Computed values

With GGA-PBE, we obtain for hcp Re (P6_3/mmc) (pressurized to 4 GPa) a mean atomic volume of 15 Å^3/atom. Experimentally, Re (P63/mmc) at ambient pressure has a volume of 14.71 Å³/atom (diffraction).